Simulation summary

Within r2SCAN meta-GGA, LuCuO₂ (space group P6₃/mmc, #194) (remark: doubtful) is found to have a lowest optical-branch frequency at the BZ center (negative for an imaginary mode) of 29.25 1/cm and a κph ∥ c at 300 K of 21.39 W/m·K. Fr4CrTe4 (space group I-42m) was studied in r²SCAN+rVV10, where its Néel transition temperature equals 6.2 K, its T_MFA equals 15 K, its Weiss temperature equals -19 K, its energy width of the spin-wave spectrum equals 4.4 meV and its maximum magnon velocity equals 3.6 km/s. Ag6ZnSn (space group P-1) was studied in r2SCAN meta-GGA, where its imaginary part of the dielectric constant due to interband transitions at 3 eV equals 6.1 and its imaginary part of the dielectric constant due to interband transitions at 5 eV equals 3.6. Hf₈C₄N₃ (space group C2/m, #12) was studied in r2SCAN meta-GGA, where its elastic constant C44 equals 172 GPa, its elastic constant C55 equals 171 GPa, its elastic constant C66 equals 166 GPa, its elastic constant C15 equals 0.7 GPa, its elastic constant C25 equals 0.1 GPa and its elastic constant C35 equals 1.0 GPa. C₃₂H₂₆F₁₀N₂O₄ (space group P-1, #2) was studied in HSE06 hybrid DFT, where its computed smallest direct band-gap energy Eg,dir equals 4.06 eV and its computed Eg (with SOC) equals 4.06 eV. a bilayer with MoSe₂ on top of WSe₂ was studied in r²SCAN+rVV10, where its Eb equals 17.4 meV/Å^2, its d_int equals 3.54 Å and its interface dipole Δ equals 0.0273 eV. Alᵢ diffusion in rutile titanium(IV) oxide (space group P4₂/mnm, #136) (q = +3) was studied in HSE06 hybrid DFT, where its Em along [0 0 1] equals 0.31 eV. KInPuCl₅ (space group P-1, #2) was studied in r²SCAN+U, where its computed bandgap equals 1.91 eV. CmHI₂ (space group R3m, #160) was studied in r²SCAN+rVV10, where its Cm spin moment magnitude (with SOC) equals 6.22 μB. Within HSE06 hybrid DFT, MnIn₂Cl₄ (space group Pbam, #55) is found to have a computed smallest direct band-gap energy Eg,dir of 1.92 eV. Within r2SCAN meta-GGA, Pd₇InBi₂ (space group I4/mmm, #139) (remark: metallic, and in good metals electrons carry most of the heat) is found to have a K/μ of 3.28, a longitudinal speed of sound of 3.97 km/s, a shear wave velocity of 1.85 km/s, a Debye-averaged speed of sound of 2.08 km/s, a Debye temperature θD of 233 K and a minimum lattice thermal conductivity of 0.60 W/m·K. Within r2SCAN meta-GGA, Mn₃Ni₂Pt₃ (space group Immm, #71) is found to have a shear modulus of 85.3 GPa, a Young modulus of 222 GPa, a Poisson's ratio (μ) of 0.30, a density ρ of 13.2 g/cc, a K of 187 GPa and a Ranganathan–Ostoja-Starzewski anisotropy index of 0.63. SnGe (space group C2/m, #12) was studied in r2SCAN meta-GGA, where its length of lattice vector a equals 6.215 Å, its unit-cell edge length b equals 5.617 Å, its c lattice constant equals 6.142 Å, its density ρ equals 6.847 g/cc, its mean NN distance equals 2.723 Å and its lattice angle β of the conventional cell equals 120.0 deg. Pd₅Zn₂P (space group Pbam, #55) was studied in r2SCAN meta-GGA, where its worst-axis resistivity scaling figure of merit ρ0 × λ equals 31.1 ×10⁻¹⁶ Ω m². α-aluminium was studied in HSE06+D3, where its elastic stiffness c44 equals 45.4 GPa and its elastic stiffness c66 equals 45.4 GPa. In the lab, it shows a C44 of 28.4 GPa (cubic, single crystal). Within r²SCAN with HSE06 band edges, chlorine at the oxygen position in BaZn₂(PO₄)₂ (space group P2₁/c, #14) (on the 4e position, fractional coordinates 0.44, 0.65, 0.62) is found to have an ε(+1/-1) − Ev of 3.80 eV and an Ec − ε(+1/-1) of 2.31 eV. Within r2SCAN meta-GGA, NdIrGe₂ (space group Immm, #71) is found to have a neodymium 5d density of states at the Fermi energy per eV per neodymium atom of 0.43, an iridium 5d density of states at the Fermi energy per eV per iridium atom of 0.36, a germanium 4s density of states at the Fermi energy per eV per germanium atom of 0.023 and a germanium 4p density of states at the Fermi energy per eV per germanium atom of 0.22. Y₂TiIr₄Ge₃ (space group P-4m2, #115) was studied in r2SCAN meta-GGA, where its computed bandgap equals 0.00 eV. EuAg3MgIr3(SO4)8 (space group C2/m) was studied in r2SCAN meta-GGA, where its ΔHf equals -1.37 eV per atom. Within r2SCAN meta-GGA, SrCaAu₂ (space group Amm2, #38) is found to have an Au 5d orbital occupancy per atom of 9.9 and a DOS-weighted average of E − EF over occupied Au 5d states of -4.77 eV. Cu(BF4)F (space group P4/n) was studied in r2SCAN meta-GGA, where its me* (DOS) equals 9.9 m₀, its 300 K effective density of conduction-band states NC equals 7.8e+20 cm^-3, its splitting between the lowest CB and the next like-spin CB equals 0.00 eV, its hole effective mass mp* equals 7.2 m₀, its hole DOS mass mdh equals 13 m₀ and its VB effective density of states at 300 K equals 1.2e+21 cm^-3. AgBiPdF6 (space group P42nm) was studied in r²SCAN shifted to the HSE06 gap, where its ordinary index no at 589 nm (E ⊥ c) equals 1.80 and its nc(589 nm) equals 1.82. Y₄ON₃ (space group Pm-3m, #221) was studied in r2SCAN meta-GGA, where its minimum plasma energy over polarizations equals 4.41 eV, its middle principal plasma frequency normalised by the highest equals 1, its planar-surface αs equals 50 %, its visible light transmission (VLT) at 10 nm film thickness equals 93 %, its plasmonic FOM (−Re ε/Im ε) at 633 nm equals 0.00 and its power reflection coefficient at 633 nm equals 3 %. Within r2SCAN meta-GGA, Zr₂PtZn (space group P4/mmm, #123) is found to have a width of the hyperbolic region of 0.00 eV and a mean interband ε″ (800–2500 nm) of 35. Ti2Ga (space group P63/mmc) was studied in revPBE, where its ΔHf equals -0.39 eV per atom. Experimentally, it has a formation enthalpy of -117 kJ/mol (by high-temperature direct synthesis calorimetry). Within r2SCAN meta-GGA, NbGeSb (space group P4/nmm) is found to have an elastic constant C11 of 233 GPa, an elastic constant C12 of 78.9 GPa, an elastic constant C13 of 72.7 GPa, an elastic constant C33 of 275 GPa, an elastic constant C44 of 88.2 GPa and an elastic constant C66 of 116 GPa. A 2D form of VTe₂H (space group R3m, #160) (layer count 1) was studied in HISS, where its average electron effective mass equals 0.46 m₀. tetragonal TmAgTe₂ was studied in r²SCAN+rVV10, where its effective hole mass parallel to the ab plane equals 0.47 m₀ and its mh* along c equals 0.35 m₀. Within r²SCAN + spin-orbit coupling, holes in stillwellite-type strontium borophosphate is found to have a thermopower S with 1e+18 carriers/cm³ at 600 K of 717 μV/K, a thermopower S with 1e+19 carriers/cm³ at 600 K of 518 μV/K, a thermopower S with 1e+20 carriers/cm³ at 600 K of 321 μV/K and a thermopower S with 1e+21 carriers/cm³ at 600 K of 121 μV/K. Within r2SCAN meta-GGA, IrRhPt₁₀ (space group I4/mmm, #139) (+3% equibiaxial strain in (001)) is found to have a length of lattice vector a of 4.034 Å, a c lattice constant of 22.64 Å, a density ρ of 20.25 g/cc, a mean NN distance of 2.751 Å, a d_min(Rh–first shell) of 2.718 Å and a maximum first-shell Rh–neighbour separation r_max of 2.853 Å. Within HSE06 hybrid DFT, LiAcHf₂N₄ (space group Cmcm, #63) is found to have a computed bandgap of 0.92 eV. Within HSE06 hybrid DFT, a neutral vacancy on the vanadium sublattice (site 2 of 2) in V₃MnO₈ (space group C2, #5) (pure-element reservoirs, 24-atom supercell) (remark: not the ground state; doubtful: it includes the strain energy of another functional's geometry) is found to have a formation energy E_f of 10.73 eV.